| formula | space group | system | experimental value | method | remark | result |
|---|---|---|---|---|---|---|
| K4TlLa3S8 | R-3m | - | - | r2SCAN+rVV10 | - | E above hull 47 meV per atom; cohesive energy Ec 4.51 eV/atom; D_calc 3.85 g/cm3; formation energy E_f calculated with spin–orbit coupling (SOC) -1.801 eV/atom |
| PbP7 | P2_1/c | - | - | r²SCAN | - | volume per atom 22.5 A^3/atom |
| SiPo | R3m | - | - | r2SCAN+rVV10 | - | bulk modulus B0 40 GPa |
| titanium sesquisulfide | C2/c | - | - | r²SCAN | - | shortest Ti–S distance 2.38 Å |
| HgN2 | C2/m | - | - | r²SCAN | - | E_f 0.06 eV/atom |
| ordered Cd0.25Zn0.75O | Amm2 | - | Cd0.25Zn0.75O (alloy, P63mc): band gap 2.46 eV (film, near-band-edge luminescence) | HSE06 | - | calculated direct band gap 1.925 eV |
| EuPdSb | Pnma | - | - | r²SCAN | - | E_f -1.07 eV/atom |
| melt-quenched amorphous In–Zn–O (31.9 at.% In, 10.1 at.% Zn and 58 at.% O) | - | - | - | r2SCAN+rVV10 | a learned potential made the glass; this method failed its lab check; its conductivities tend to be low | vibrational thermal conductivity at 100 K in the Allen–Feldman model 0.458 W/mK; vibrational thermal conductivity at 150 K in the Allen–Feldman model 0.598 W/mK; vibrational thermal conductivity at 200 K in the Allen–Feldman model 0.693 W/mK; vibrational thermal conductivity at 250 K in the Allen–Feldman model 0.757 W/mK; vibrational thermal conductivity at 400 K in the Allen–Feldman model 0.851 W/mK; vibrational thermal conductivity at 500 K in the Allen–Feldman model 0.878 W/mK |
| Mn5Si3-type Zr5Si3 | - | dilute solid solution of silver | - | r²SCAN | it replaces Si | heat of solution ΔH_sol at the solubility limit 0.88 eV; relaxation volume ΔV_rel 5.2 Å³ per solute atom |
| Ba4Mn3ScO12 | R-3m | - | - | r2SCAN+U | - | occupation n_2p per O atom 5.1; centre of gravity of the occupied O 2p states with respect to the Fermi energy -2.02 eV |
| Be2HgSSe2 | Cmc2_1 | - | - | r²SCAN | - | lowest zone-center optical phonon frequency (negative if imaginary) 41.69 1/cm |
| In2Al | I4/mcm | - | - | SevenNet-l3i5 (machine-learned potential) | doubtful: it relaxed to a cell whose proportions differ from the given one's by over 8% | lowest zone-center optical phonon frequency (negative if imaginary) 42.96 1/cm |
| NaZnZr2F11 | C2/m | - | - | HSE06 | - | calculated band gap 8.22 eV |
| CaPd2Sn | R-3m | - | - | r²SCAN | - | E_f -0.73 eV/atom |
| melt-quenched amorphous GeAsTe (atomic ratio Ge:As:Te = 19:10:71) | - | - | - | r2SCAN with HSE06's shift | a learned potential made the glass | n(1550 nm) 4.342 |
| KNaGdTaO5 | P4/nmm | - | - | r²SCAN | - | avg. on-site spring constant k of K 33 N/m; avg. on-site spring constant k of Na 83 N/m; avg. on-site spring constant k of Gd 181 N/m; avg. on-site spring constant k of Ta 698 N/m; avg. on-site spring constant k of O 206 N/m |